Within r2SCAN, TiMgO<sub>3</sub> [P-1, No. 2] is found to have a highest phonon frequency of 930 cm-1, a highest longitudinal phonon frequency at gamma of 930 cm-1, a mean phonon frequency of 410 cm-1, a Debye temperature of the mean phonon frequency of 786 K, a widest phonon gap of 0 cm-1 and a zero point energy of 76.2 meV/atom. When TiMgO3 (R-3) is measured, the Debye temperature is 687 K (from elastic constants, from the density and sound velocities measured by Liebermann).

Within r2SCAN, GaEu<sub>3</sub>O<sub>6</sub> [Cmc2<sub>1</sub>, No. 36] is found to have a highest phonon frequency of 668 cm-1, a highest longitudinal phonon frequency at gamma of 668 cm-1, a mean phonon frequency of 301 cm-1, a Debye temperature of the mean phonon frequency of 578 K, a widest phonon gap of 28 cm-1 and a zero point energy of 56.0 meV/atom.

InZnLaS<sub>3</sub> [Pnma, No. 62] was studied in r2SCAN, where its highest phonon frequency equals 337 cm-1, its highest longitudinal phonon frequency at gamma equals 335 cm-1, its mean phonon frequency equals 152 cm-1, its Debye temperature of the mean phonon frequency equals 291 K, its widest phonon gap equals 10 cm-1 and its zero point energy equals 28.2 meV/atom.

Within r2SCAN, Ga<sub>2</sub>In<sub>6</sub>PdO<sub>8</sub> [Fm-3m, No. 225] is found to have a highest phonon frequency of 629 cm-1, a mean phonon frequency of 284 cm-1, a Debye temperature of the mean phonon frequency of 545 K, a widest phonon gap of 14 cm-1, a zero point energy of 52.8 meV/atom and an isochoric specific heat at 298 K of 0.333 J/(g K).

P3N3Cl3F3 [Cmc21] was studied in r²SCAN+rVV10, where its highest phonon frequency equals 1298 cm-1, its highest longitudinal phonon frequency at gamma equals 1298 cm-1, its mean phonon frequency equals 448 cm-1, its Debye temperature of the mean phonon frequency equals 859 K, its widest phonon gap equals 213 cm-1 and its zero point energy equals 83.3 meV/atom.

Within r2SCAN, GeAs2O7 [P-1] is found to have a highest phonon frequency of 999 cm-1, a mean phonon frequency of 442 cm-1, a Debye temperature of the mean phonon frequency of 848 K, a widest phonon gap of 140 cm-1, a zero point energy of 82.2 meV/atom and an isochoric specific heat at 298 K of 0.513 J/(g K).

Within r2SCAN, Mo<sub>2</sub>Hf [Fd-3m, No. 227] is found to have a highest phonon frequency of 331 cm-1, a mean phonon frequency of 167 cm-1, a Debye temperature of the mean phonon frequency of 321 K, a widest phonon gap of 0 cm-1, a zero point energy of 31.1 meV/atom and an isochoric specific heat at 298 K of 0.190 J/(g K).

monoclinic rubidium molybdate was studied in r2SCAN, where its highest phonon frequency equals 908 cm-1, its highest longitudinal phonon frequency at gamma equals 907 cm-1, its mean phonon frequency equals 294 cm-1, its Debye temperature of the mean phonon frequency equals 565 K, its widest phonon gap equals 456 cm-1 and its zero point energy equals 54.8 meV/atom.

RhTe [P6<sub>3</sub>/mmc, No. 194] was studied in r2SCAN, where its highest phonon frequency equals 214 cm-1, its mean phonon frequency equals 121 cm-1, its Debye temperature of the mean phonon frequency equals 232 K, its widest phonon gap equals 0 cm-1, its zero point energy equals 22.5 meV/atom and its isochoric specific heat at 298 K equals 0.210 J/(g K).

Ta<sub>3</sub>B<sub>4</sub> [Immm, No. 71] was studied in r2SCAN, where its highest phonon frequency equals 780 cm-1, its mean phonon frequency equals 416 cm-1, its Debye temperature of the mean phonon frequency equals 798 K, its widest phonon gap equals 239 cm-1, its zero point energy equals 77.3 meV/atom and its isochoric specific heat at 298 K equals 0.209 J/(g K).

CdMgTe<sub>2</sub> [Pm, No. 6] was studied in r²SCAN+rVV10, where its highest phonon frequency equals 295 cm-1, its highest longitudinal phonon frequency at gamma equals 283 cm-1, its mean phonon frequency equals 128 cm-1, its Debye temperature of the mean phonon frequency equals 246 K, its widest phonon gap equals 43 cm-1 and its zero point energy equals 23.9 meV/atom.

VBO4 [I-4] was studied in r2SCAN, where its highest phonon frequency equals 1130 cm-1 and its highest longitudinal phonon frequency at gamma equals 1129 cm-1.

Rb<sub>2</sub>Ni(H<sub>2</sub>P<sub>2</sub>O<sub>7</sub>)<sub>2</sub>·2H<sub>2</sub>O [P-1, No. 2] was studied in r²SCAN+U, where its highest phonon frequency equals 3497 cm-1, its highest longitudinal phonon frequency at gamma equals 3497 cm-1, its mean phonon frequency equals 771 cm-1, its Debye temperature of the mean phonon frequency equals 1479 K, its widest phonon gap equals 895 cm-1 and its zero point energy equals 143.4 meV/atom.

rock-salt EuTe was studied in r²SCAN+rVV10 (remark: may be too low, without LO-TO splitting), where its highest phonon frequency equals 124 cm-1.

K<sub>3</sub>GdP<sub>2</sub>O<sub>8</sub> [P2<sub>1</sub>/m, No. 11] was studied in r2SCAN, where its highest phonon frequency equals 1123 cm-1, its highest longitudinal phonon frequency at gamma equals 1123 cm-1, its mean phonon frequency equals 404 cm-1, its Debye temperature of the mean phonon frequency equals 774 K, its widest phonon gap equals 322 cm-1 and its zero point energy equals 75.1 meV/atom.

Within r2SCAN, Zn2TiO4 [Fd-3m] is found to have a highest phonon frequency of 793 cm-1, a highest longitudinal phonon frequency at gamma of 783 cm-1, a mean phonon frequency of 339 cm-1, a Debye temperature of the mean phonon frequency of 651 K, a widest phonon gap of 101 cm-1 and a zero point energy of 63.1 meV/atom.

ZnSrCl<sub>4</sub> [I4<sub>1</sub>/a, No. 88] was studied in r²SCAN+rVV10, where its highest phonon frequency equals 315 cm-1, its highest longitudinal phonon frequency at gamma equals 315 cm-1, its mean phonon frequency equals 154 cm-1, its Debye temperature of the mean phonon frequency equals 296 K, its widest phonon gap equals 26 cm-1 and its zero point energy equals 28.7 meV/atom.

VTi<sub>2</sub>O<sub>4</sub> [Fdd2, No. 43] was studied in r²SCAN+U, where its highest phonon frequency equals 705 cm-1, its highest longitudinal phonon frequency at gamma equals 705 cm-1, its mean phonon frequency equals 365 cm-1, its Debye temperature of the mean phonon frequency equals 701 K, its widest phonon gap equals 0 cm-1 and its zero point energy equals 67.9 meV/atom.

Within r2SCAN, SnLaF<sub>7</sub> [P2<sub>1</sub>/c, No. 14] is found to have a highest phonon frequency of 632 cm-1, a mean phonon frequency of 257 cm-1, a Debye temperature of the mean phonon frequency of 494 K, a widest phonon gap of 40 cm-1, a zero point energy of 47.8 meV/atom and an isochoric specific heat at 298 K of 0.491 J/(g K).

Within r2SCAN, ZnBaB<sub>2</sub>O<sub>5</sub> [C2, No. 5] is found to have a highest phonon frequency of 1475 cm-1, a highest longitudinal phonon frequency at gamma of 1472 cm-1, a mean phonon frequency of 506 cm-1, a Debye temperature of the mean phonon frequency of 970 K, a widest phonon gap of 154 cm-1 and a zero point energy of 94.0 meV/atom.

(C<sub>10</sub>H<sub>10</sub>N<sub>2</sub>I)(PF<sub>6</sub>) [C2/m, No. 12] was studied in r²SCAN+rVV10 (remark: has imaginary modes), where its highest phonon frequency equals 3233 cm-1.

braunite Mn<sub>7</sub>SiO<sub>12</sub> was studied in r²SCAN+U, where its highest phonon frequency equals 960 cm-1, its highest longitudinal phonon frequency at gamma equals 960 cm-1, its mean phonon frequency equals 388 cm-1, its Debye temperature of the mean phonon frequency equals 745 K, its widest phonon gap equals 202 cm-1 and its zero point energy equals 72.2 meV/atom.

Within r²SCAN+U, GeVO<sub>4</sub> [I4<sub>1</sub>md, No. 109] is found to have a highest phonon frequency of 838 cm-1, a mean phonon frequency of 428 cm-1, a Debye temperature of the mean phonon frequency of 821 K, a widest phonon gap of 10 cm-1, a zero point energy of 79.6 meV/atom and an isochoric specific heat at 298 K of 0.559 J/(g K).

Within r2SCAN, Cu<sub>7</sub>Si [Fm-3m, No. 225] is found to have a highest phonon frequency of 287 cm-1, a mean phonon frequency of 177 cm-1, a Debye temperature of the mean phonon frequency of 340 K, a widest phonon gap of 0 cm-1, a zero point energy of 32.9 meV/atom and an isochoric specific heat at 298 K of 0.395 J/(g K).